First-principles data

When Ga₂Ru in Fddd is calculated with GGA-PBE, the formation energy is -0.38 eV atom⁻¹. In experiments on Ga2Ru (Fddd), the formation enthalpy is -123 kJ/mol (powder, high-temperature direct synthesis calorimetry). We ran r2SCAN+rVV10 on Zr₂As₅ in Cmcm and found that its calculated band gap Eg is 0.00 eV. When LaCrSi2 in Cmcm is calculated with r²SCAN, the electron occupation of the 5d subshell per lanthanum atom is 2.3, the occupied La 5d band center relative to the Fermi level is -2.61 eV, the electron occupation of the 4f subshell per lanthanum atom is 0.2, the occupied La 4f band center relative to the Fermi level is -1.79 eV, the electron occupation of the 3d subshell per chromium atom is 5.0 and the occupied Cr 3d band center relative to the Fermi level is -2.08 eV. When Sr2CuIn3 in Fmmm is calculated with r²SCAN, the EFG Vzz (Cu) is 5.49 ×10²¹ V/m², the copper electric field gradient (EFG) asymmetry parameter is 0.01, the Cu quadrupolar coupling constant CQ (absolute value) is 29.2 MHz and the Cu NQR frequency ν_NQR (highest line) is 14.6 MHz. When C₂₀H₂₄CuN₁₈O₈ in P1̄ is calculated with r2SCAN+rVV10, the E_hull is 383 meV/atom, the atomization energy per atom is 4.63 eV atom⁻¹ and the density is 1.73 g/cm³. We ran HSE on Cd₂K₂TeSe₂ in C2/m and found that its calculated band gap Eg is 1.09 eV. We ran r2SCAN+U on MoLa₂CaO₆ in P2₁/c and found that its effective mass of electrons is 21.00 mₑ. When cobalt-scandium-boron metallic glass (81 at.% Co, 12 at.% Sc and 7 at.% B) is calculated with r²SCAN (remark: a learned potential made the glass; this method failed its lab check), the lattice component of the thermal conductivity at 300 K is 0.92 W/m·K. When Rb2LiAlBi2 in Ibam is calculated with r2SCAN shifted to the HSE06 gap + SOC, the calculated optical absorption onset relative to Eg is 0.04 eV, the photon energy at which the direct absorption coefficient reaches 10 μm⁻¹ is 1.68 eV, the linear absorption coefficient (direct transitions, 589 nm) is 25 per μm and the ideal PCE at 0.5 μm absorber thickness (direct transitions only) is 16.4 %. When a neutral Mg vacancy in MgNb2S4 in Pnnm (Mg-rich) is calculated with r²SCAN, the formation energy before geometry optimization is 1.41 eV and the net magnetic moment change Δμ is 0.0 Bohr magnetons. When Pt₄Ca₅Li₄ in I4/m is calculated with r²SCAN, the product of resistivity and electron mean free path along the least favourable axis is 31.7 ×10⁻¹⁶ Ω m². When Fe₂Ac₃LiO₉ in P3̄m1 is calculated with r2SCAN+U, the abs(m_spin) on Fe (SOC) is 3.38 Bohr magnetons and the spin contribution to the total magnetic moment with SOC is 7.99 μB per formula unit.